Crystal	Space group	System	Functional	Remark	Result	experiment
Ba$_{3}$Sc$_{2}$NpO$_{9}$	P-3m1, no. 164	-	r2SCAN+U	-	computed bandgap energy 2.64 eV	-
Mg2Y2MnS6	C2/m	-	DFT-r2SCAN	-	magnetic moment 0.45 Bohr magnetons per atom	-
Sr6In2ON	Fm-3m	-	r2SCAN+rVV10	-	modulus of the indium nuclear quadrupole coupling e²Qq/h 25.3 MHz; highest pure quadrupole resonance frequency of indium 4.22 MHz; electric field gradient V$_{zz}$ at O -0.161 ×10²¹ V/m²; O-site field-gradient asymmetry parameter 0.00; modulus of the oxygen nuclear quadrupole coupling e²Qq/h 0.099 MHz; highest pure quadrupole resonance frequency of oxygen 0.030 MHz	-
ErMn$_{2}$Si$_{2}$	I4/mmm, no. 139	-	DFT-r2SCAN	4f moments left out	maximum magnetic moment on an individual atom 2.36 μ_B; μ$_{0M}$ 0.00 T; abs((N_↑ − N_↓)/(N_↑ + N_↓)) at E$_{F}$ 0.00 %; E(lowest non-FM order) − E(FM) -30 meV per magnetic atom	ordered moment = 8.9 μB (for Er, 1.8 K, neutron powder diffraction)
Ba$_{3}$CaAg$_{4}$Se$_{2}$Te$_{2}$F$_{4}$	I4mm, no. 107	under biaxial strain of +2.4% in the (001) plane	DFT-HSE06	-	computed direct gap E$_{g}$,dir 1.911 eV; strain-induced change in total energy 4.461 meV per atom; average of the two in-plane principal stresses (tension taken as positive) 1.329 GPa	-
IrSi3As2	P1	-	DFT-r2SCAN	-	electron–LO-phonon coupling constant α$_{e}$ 0.098; electron polaron binding energy E$_{p}$ 3.4 meV; polaron-renormalized electron effective mass 0.28 m₀; valence-band Fröhlich constant 0.119; hole-polaron binding energy E$_{b}$ 4.1 meV; m$_{pol}$ (holes) 0.51 m₀	-
Zn$_{3}$BeS$_{4}$ (310) surface	P-43m, no. 215	terminated by Zn (out of Zn$_{2}$S$_{2}$) over S, Zn$_{2}$S (out of Zn$_{2}$S$_{2}$), S, Be (out of ZnBe) and S, from the bulk band edges	DFT-HSE06	-	surface ionisation energy 6.10 eV	-
Ho$_{4}$N$_{2}$S$_{3}$	C2/m, no. 12	-	DFT-r2SCAN	-	number of 5d electrons per holmium atom in filled states 1.6; holmium 5d band centre (filled states only, valence band top at zero) -2.31 eV; number of 2p electrons per nitrogen atom in filled states 4.1; nitrogen 2p band centre (filled states only, valence band top at zero) -1.28 eV; number of 3p electrons per sulfur atom in filled states 4.8; sulfur 3p band centre (filled states only, valence band top at zero) -2.64 eV	-
RbPbCuCl$_{6}$	C2, no. 5	-	r2SCAN+rVV10	-	energy above hull (E$_{hull}$) 108 meV per atom; E$_{coh}$ per atom 2.99 eV/atom; mass per unit volume 3.50 g/cm3; formation enthalpy with spin-orbit coupling -1.191 eV/atom	-
NiFeTe$_{2}$	P-4m2, no. 115	-	r2SCAN with spin–orbit coupling	-	orbital moment per Fe atom (M ∥ c) 0.086 μ_B	-
CaPd2As	Pnma	-	DFT-r2SCAN	-	atomic volume 18.5 Å³/atom	-
LaRuIn	Pnma, no. 62	99Ru Mössbauer resonance	DFT-r2SCAN	-	δ(Ru) relative to metallic Ru -0.27 mm/s; signed quadrupole coupling constant (QCC) of Ru -0.68 mm/s; electric field gradient V$_{zz}$ at Ru -8.74 ×10²¹ V/m²; Ru-site field-gradient asymmetry parameter 0.01	-
Sc$_{2}$Co$_{3}$Al	P6$_{3}$/mmc, no. 194	at the lattice parameters of Sc$_{2}$Co$_{3}$In	WC	-	magnetic moment 0.49 Bohr magnetons per atom	-
Pd2Fe7	P-31m	-	DFT-PBEsol	doubtful: the cells may be in different spin or electronic states, so their differences needn't come from the stated change	softest optical mode frequency at q = 0 (negative if unstable) -26.53 cm^-1	-
K2NiF4-type Ba$_{2}$ZrO$_{4}$ (001) surface	-	terminated by O over Ba	DFT-r2SCAN	-	average surface stress (f$_{xx}$ + f$_{yy}$)/2 (positive in tension) 1.5 N/m	-
SrPd$_{4}$Pt	Cmmm, no. 65	-	DFT-r2SCAN	metallic, and in good metals electrons carry most of the heat	bulk/shear modulus ratio 2.36; longitudinal acoustic velocity 4.40 km s⁻¹; S-wave velocity V$_{S}$ 2.29 km s⁻¹; mean sound velocity v$_{m}$ 2.56 km s⁻¹; T$_{Debye}$ 288 K; minimal lattice thermal conductivity (k$_{min}$) 0.71 W m-1 K-1	-
Cd$_{2}$Pt$_{3}$O$_{8}$	R-3m, no. 166	-	DFT-r2SCAN	-	electron effective mass 1.30 m₀	-
TiMnSi	P-62m, no. 189	-	DFT-r2SCAN	-	formation energy from the elements -0.67 eV/atom	-
COSCl2	P21/c	-	r2SCAN+rVV10 shifted to the HSE06 gap	-	static index of refraction (electronic only) 1.83; optical dielectric constant 3.36; n at 589 nm 1.87; birefringence in the long-wavelength limit 0.475; birefringence Δn at 589 nm 0.523; Abbe number 29	-
Ag$_{2}$GeTe$_{3}$	Cc, no. 9	-	r2SCAN with spin–orbit coupling	The undoped crystal's own electrons and holes change the coefficient by 10 μV/K or more up to 10¹⁹ per cm³ at 300 K, up to 10¹⁹ at 600 K and up to 10²⁰ at 900 K, and the second set's often at heavier doping and lower temperature too. Those values, of which some even have their sign reversed, hang on the gap, and on giving electrons and holes the same relaxation time. r2SCAN usually makes a gap too narrow. HSE06 gives these bands a gap of 0.27 eV	intrinsic thermopower at 300 K with a scattering rate proportional to the density of states -115 uV/K; intrinsic thermopower at 600 K with a scattering rate proportional to the density of states -68 uV/K; intrinsic thermopower at 900 K with a scattering rate proportional to the density of states -47 uV/K	-
YMgPd$_{2}$Ga$_{2}$	P-3m1, no. 164	-	DFT-r2SCAN	-	ρλ product along the least favorable axis 13.7 ×10⁻¹⁶ Ω m²	-
In2Te5	I4/m	at 300 K	r2SCAN+rVV10	-	cubic-to-harmonic force ratio in percent at classical thermal displacements 20; percentage share of four-phonon interactions in the scattering of heat-conducting phonons 12; percentage of lattice thermal conductivity from wave-like tunnelling 2	-
LuScNb$_{2}$O$_{8}$	I-4m2, no. 119	-	DFT-HSE06	-	computed bandgap energy 5.30 eV	-
Zr$_{2}$AgIn	P4/mmm, no. 123	-	DFT-r2SCAN	metallic, and in good metals electrons carry most of the heat	carrier thermal conductivity at 300 K according to the Wiedemann–Franz law 23 W m-1 K-1; bulk/shear modulus ratio 2.71; longitudinal acoustic velocity 4.42 km s⁻¹; S-wave velocity V$_{S}$ 2.20 km s⁻¹; mean sound velocity v$_{m}$ 2.47 km s⁻¹; T$_{Debye}$ 267 K; minimal lattice thermal conductivity (k$_{min}$) 0.65 W m-1 K-1	-